Simulation summary

* NaGaTe₂ (I4/mcm): HSE06+D3 computed band gap E_g 0.70 eV
* CaPt₅ (P6/mmm): PET-OMAD-S (machine-learned potential) (remark: without LO-TO splitting) highest optical phonon frequency at Γ 237 cm⁻¹
* NaCuS (Pnma): HSE06 mean atomic volume 16.2 A^3/atom
* KSc(C₂O₄)₂·2H₂O (P6₂22): HSE06 computed band gap E_g 5.14 eV
* AgMn₂InTe₄ (I-42m): r²SCAN+rVV10 calculated density 5.46 g/cm³, energy relative to the most stable decomposition products 8 meV per atom, E_coh 3.28 eV/atom
* TlI (Cmcm): r²SCAN+rVV10 ground-state exciton binding energy including lattice screening 0.0195 eV, lowest-exciton radius r_exc including lattice polarization 23.0 Å, 90th-percentile phonon energy weighted by contribution to ionic screening 12 meV, relative decrease in lowest-exciton binding energy from ionic screening 65 %, direct-exciton binding energy E_b divided by the energy ħω of the highest polar modes 1.66
* RbAu (P6₃/mmc): r²SCAN, for the best-conducting or the mean polarisation (remark: above a zero of ε1 at 3.81 eV that is too damped to count) lowest plasmon energy (best-conducting or mean polarization) 6.21 eV
* Rb₂PtS₂ (Immm): HSE06, on the structure from r²SCAN+rVV10 high-frequency dielectric constant (HSE06) 4.76
* GaAl₅N₆ (P31m), (10-10) surface plane, thickness t = 14.1 Å: PBEsol E_vac − E_CBM 2.98 eV
* antifluorite Li₂S (Fm-3m): PBE0@PBE computed band gap E_g 5.00 eV
* Sr₂Ir₂Al (C2/c), (1 1 -1) surface plane: PBE surface energy per unit area 0.74 J/m²
* InAlP₂ (P-4m2): HSE06 computed band gap E_g 2.26 eV; vs experimental value: In0.5Al0.5P (zincblende random alloy, F-43m): smallest direct gap 2.6 eV (film, low-temperature optical absorption)
* NH₄Li₂Be₂F₇ (Pnma): r²SCAN+rVV10 mean atomic volume 8.9 A^3/atom; vs experimental value: volume 9.50 Å³/atom (293 K, diffraction)
* InTaS₂ (P6₃/mmc): r2SCAN formation energy -1.00 eV/atom
* LiMgBN2 (I-4m2): HSE06 magnetic moment per atom 0.00 μB per atom
* LiCa₄C₆N₃ (R3m): r2SCAN computed smallest direct gap 2.73 eV